DFT results

Within HSE06, monoclinic BaSbS3 in P21/c is found to have a calculated E_g (direct) of 2.85 eV.
Within HSE06, cubic Cs3Sb in Fm-3m is found to have a calculated E_g (direct) of 1.67 eV, a ρ of 4.36 g/cm3 and a formation energy ΔE_cp relative to the most competing phases of 22 meV atom⁻¹. In the lab, it shows a density of 4.4 g/cm³ (cubic). In the lab, Cs3Sb (alloy, Fd-3m) shows a band gap of 1.6 eV (300 K).
Within optB88-vdW, rhombohedral BSe in R3m is found to have a calculated E_g (direct) of 2.98 eV.
monoclinic PtS2 in P21/c was studied in r2SCAN+D4, where its calculated E_g (direct) equals 1.77 eV.
monoclinic PbGeMo2S6 in Pc was studied in HSE06, where its calculated E_g (direct) equals 1.32 eV.
Within HSE06, CaRh2O4 in Pnma is found to have a calculated E_g (direct) of 2.80 eV and a ρ of 6.87 g/cm3.
cubic SrS in Pm-3m was studied in HSE06, where its calculated E_g (direct) equals 2.84 eV. In the lab, SrS (NaCl structure, Fm-3m) shows a smallest direct gap of 4.83 eV (2 K, at X).
rhombohedral Ba2NCl in R-3m was studied in HSE06, where its calculated E_g (direct) equals 1.94 eV and its ρ equals 4.85 g/cm3.
Within HSE06, LiBaTaO4 in I-4 is found to have a calculated E_g (direct) of 6.41 eV.
Within r2SCAN, SrSiP2 in I-42d is found to have a calculated E_g (direct) of 1.51 eV.
Within HSE06, monoclinic BaPb2O5 in C2/c is found to have a calculated E_g (direct) of 1.88 eV.
Within HSE06, orthorhombic LiVO3 in Pnma is found to have a calculated E_g (direct) of 4.64 eV. When LiVO3 (C2/c) is measured, the band gap is 3.1 eV (powder, 295 K, diffuse reflectance).
tetragonal KAg2VO4 in I-42m was studied in HSE06, where its calculated E_g (direct) equals 2.65 eV.
LiMg2AlS4 in Pmn21 was studied in HSE06, where its calculated E_g (direct) equals 4.95 eV.
orthorhombic CsRbKTe3 in Amm2 was studied in HSE06, where its calculated E_g (direct) equals 1.65 eV.
orthorhombic PbBiO2I in Cmcm was studied in HSE06, where its calculated E_g (direct) equals 3.23 eV.
Within r2SCAN+U, triclinic Na4FeO5 in P-1 is found to have a calculated E_g (direct) of 1.04 eV.
Within HSE06, tetragonal Mg3ScO3N in P4/nmm is found to have a calculated E_g (direct) of 1.49 eV, a ρ of 3.76 g/cm3 and a formation energy ΔE_cp relative to the most competing phases of 36 meV atom⁻¹.
Within HSE06+D3, tetragonal SrS3 in P-421m is found to have a calculated E_g (direct) of 2.56 eV, a ρ of 3.62 g/cm3 and a formation energy ΔE_cp relative to the most competing phases of 5 meV atom⁻¹.
Within HSEsol, tetragonal KCdP in P4/nmm is found to have a calculated E_g (direct) of 1.27 eV, a ρ of 4.04 g/cm3 and a formation energy ΔE_cp relative to the most competing phases of -99 meV atom⁻¹.
Within HSE06, rhombohedral BaCa(CO3)2 in R-3m is found to have a calculated E_g (direct) of 5.92 eV, a ρ of 3.47 g/cm3 and a formation energy ΔE_cp relative to the most competing phases of 24 meV atom⁻¹. As measured, BaCa(CO3)2 (alstonite) has a density of 3.71 g/cm³.
Within r2SCAN, rhombohedral BaBC3N3 in R-3c is found to have a calculated E_g (direct) of 2.26 eV.
monoclinic K3BP2 in C2/c was studied in HSE06, where its calculated E_g (direct) equals 2.62 eV.
hexagonal PbBr2 in P-62m was studied in HSEsol, where its calculated E_g (direct) equals 3.23 eV and its ρ equals 7.15 g/cm3. When PbBr2 (Pnma) is measured, the optical gap is 3.97 eV (8 K, polarized reflectance) and the density is 6.7 g/cm³.
Ba2AuBi in Fm-3m was studied in HSE06, where its calculated E_g (direct) equals 1.18 eV, its ρ equals 7.72 g/cm3 and its formation energy ΔE_cp relative to the most competing phases equals -9 meV atom⁻¹.
monoclinic Si2P4O3F2 in P21 was studied in HSE06, where its calculated E_g (direct) equals 1.24 eV.
Within HSE06, rhombohedral K4CuF5 in R-3m is found to have a calculated E_g (direct) of 5.28 eV.
trigonal Cs2LaLuO4 in P-3m1 was studied in HSE06, where its calculated E_g (direct) equals 4.27 eV.
Within HSE06, trigonal Cs2LiScI6 in P-3m1 is found to have a calculated E_g (direct) of 3.27 eV.
monoclinic Sr3Ga2TiO8 in P21 was studied in HSE06, where its calculated E_g (direct) equals 4.81 eV.
trigonal AgMnSbBr6 in P312 was studied in r2SCAN+U+rVV10, where its calculated E_g (direct) equals 2.82 eV.
orthorhombic BiSeBr in Pmn21 was studied in HSE06, where its calculated E_g (direct) equals 2.08 eV. When BiSeBr (Pnma) is measured, the smallest direct gap is 1.54 eV (film, room-temperature photoluminescence peak).